Computed values

r2SCAN predicts that FeIn₂S₄ [Fd3̄m] has a C11 of 101 GPa, a C12 of 64.9 GPa and a C44 of 42.5 GPa.

r2SCAN+SOC predicts that TiIrZnAl [F4̄3m] (remark: The undoped crystal's own electrons and holes change the coefficient by 10 μV/K or more up to 10¹⁹ per cm³ at 600 K and up to 10²⁰ at 900 K, and the second set's often at heavier doping and lower temperature too. Those values hang on the gap, and on giving electrons and holes the same relaxation time. HSE06 gives these bands a gap of 0.71 eV) has a Seebeck coefficient S of the undoped material at 300 K of 182 μV K⁻¹, a Seebeck coefficient S of the undoped material at 600 K of 95 μV K⁻¹ and a Seebeck coefficient S of the undoped material at 900 K of 73 μV K⁻¹.

r2SCAN+rVV10 shifted to the HSE06 gap gives NaAg₂Br₂Cl [Cmc2₁] a lowest photon energy with direct absorption coefficient α_dir ≥ 1 μm⁻¹ of 3.30 eV, a calculated excess of the optical onset over the energy gap of 0.02 eV, a lowest photon energy with direct absorption coefficient α_dir ≥ 10 μm⁻¹ of 4.71 eV, a coefficient of direct absorption for 589 nm light of 0.00 per μm and a maximum theoretical PV efficiency for a 0.5-micrometer-thick absorber (direct absorption only) of 2.2 %.

HSE06+D3 predicts that Co3Sn2S2 [R-3m] has a total magnetic moment per atom of 0.43 μB/atom. Experiment gives Co3Sn2S2 (R-3m) a saturation moment per atom of 0.1329 μB (shandite, magnetometry).

HSE06 gives CaPbZr₂O₆ [Pmc2₁] a calculated energy gap of 4.46 eV.

HSE06 gives L21 Co₂FeAl (-3% biaxial strain in the (001) plane) a softest optical mode frequency at q = 0 (negative if unstable) of 241.3 cm^-1.

HSE06 predicts that Tl₃PrSm₂Se₆ [C2/m] (remark: 4f levels left out) has a calculated minimum direct band gap of 2.31 eV, a calculated electronic band gap E_g with SOC included of 1.61 eV and a calculated smallest same-k valence-to-conduction gap with SOC of 2.15 eV.

r2SCAN gives Cu₅As [Cmmm] an arsenic electric field gradient (V_zz) of 3.54 ×10²¹ V/m², a η_Q(As) of 0.21, an As NQCC (absolute value) of 26.6 MHz and a highest As NQR frequency of 13.4 MHz.

r2SCAN predicts that the ordered Ga₀.₂₅Al₀.₇₅As (110) surface [P4̄3m] (GaAlAs₂-terminated, with Al₂As₂ beneath and, on the other side, Al₂As₂-terminated, with GaAlAs₂ beneath) has a mean surface energy γ of 0.82 J/m², an energy of the lowest unoccupied surface state below the CBM of 0.18 eV and an isotropic part of the mean tensile surface stress of 0.6 N/m.

r2SCAN predicts that Ni₇Ge₄ [Imm2] has a shear modulus μ of 60 GPa and a modulus of elasticity in tension of 163 GPa.

r2SCAN predicts that Bi₄Ta₂O₁₁ [P1̄] has a C11 of 165 GPa, a C12 of 57.7 GPa, a C13 of 47.2 GPa, a C22 of 266 GPa, a C23 of 52.6 GPa and a C33 of 125 GPa.

r2SCAN+rVV10 with HSE06 band edges predicts that a Be substitutional on Al (BeAl) in MgAl₂S₄ [R3̄m] (remark: further charges may be stable) has an unpaired electron count at charge 0 of 1 and an unpaired electron count at charge -1 of 0.00.

MACE-MPA-0 (machine-learned potential) predicts that BaSrLaTaO₆ [Cm] (-1.5% uniaxial strain along [001]) has a strain energy of 1.746 meV/atom and a uniaxial stress (+ tensile, − compressive) of -2.306 GPa.

r2SCAN+rVV10 gives Ba₂PdCuBi₂ [P6̄m2] a V/N of 30.8 Å³ per atom.

HSE06+SOC gives free carriers (electrons) in Cu₂HgSiSeS₃ [Cm] a thermopower at 300 K for a doping level of 1e+18 cm⁻³ of -286 μV K⁻¹, a thermopower at 300 K for a doping level of 1e+19 cm⁻³ of -118 μV K⁻¹ and a thermopower at 300 K for a doping level of 1e+20 cm⁻³ of -36 μV K⁻¹.

r2SCAN gives Zr₈ZnC₄ [I4/m] a C11 of 161 GPa, a C12 of 128 GPa, a C13 of 67.0 GPa, a C33 of 275 GPa, a C44 of 76.6 GPa and a C66 of 77.3 GPa.

r2SCAN gives CaLa₂Co₄Ga₂ [C2/m] a shear modulus μ of 27.0 GPa, a modulus of elasticity in tension of 72.2 GPa, a Poisson ratio (ν) of 0.34, a theoretical density of 6.42 g cm⁻³, a B of 72.5 GPa and an elastic anisotropy index Aᵁ of 2.2.

r2SCAN+rVV10 predicts that tetragonal HfO₂(100)/SiC(110) (F4̄3m) has a work of interfacial separation of 2.44 J/m², a shortest film–substrate distance of 1.66 Å and a potential step due to the interface dipole of -2.94 eV.

r2SCAN gives MoO₃ [R3c] a largest longitudinal component of the piezoelectric stress tensor in any direction of 4.22 C m⁻², a highest longitudinal piezoelectric charge constant d of 175 pC/N, a largest shear piezoelectric modulus d of 362 pC/N, an absolute hydrostatic piezoelectric constant d_h of 11.4 pC/N, a longitudinal g_max of 179 mV m/N and a maximum piezoelectric coupling k² for the thickness mode of 65.4 %.

PET-OMAD-S (machine-learned potential) gives Al₄NAs₂Bi [I4̄] an elastic stiffness c44 of 47.49 GPa, a Voigt-Reuss-Hill Poisson ratio ν_VRH of 0.298, a longitudinal sound velocity v_l (polycrystalline) of 5.088 km s⁻¹, a polycrystalline shear wave velocity of 2.728 km s⁻¹ and a Debye temperature from elastic constants of 331.1 K.

r2SCAN+rVV10 gives Ba₄Pt [P2/m] a μ_0M_s of 0.019 T and a spin polarization at the Fermi level of 11 %.

r2SCAN+U gives SrNi₂F₆ [P3̄1m] (at 300 K) a lattice thermal conductivity (k_L) of 4.4 W m-1 K-1, a k_L (no isotope scattering) of 4.4 W m-1 K-1, a lattice thermal conductivity at a grain size of 100 nm of 3.3 W m-1 K-1, a lattice thermal diffusivity α_L of 1.7 mm²/s, a C_V of 2.57 MJ/(m³ K) and an anharmonic linewidth/frequency (heat-capacity-weighted, %) of 2.6.

r2SCAN predicts that MgZnAl6 [Amm2] has a width of the energy range where the principal components of Re ε differ in sign of 0.00 eV and a ⟨ε_2^inter⟩ (800–2500 nm) of 60.

r2SCAN predicts that La2ZnO4 [C2/m] has a mean atoms-in-molecules (AIM) basin volume for La of 18.8 Å3, a mean atoms-in-molecules (AIM) basin volume for Zn of 14.4 Å3 and a mean atoms-in-molecules (AIM) basin volume for O of 15.7 Å3.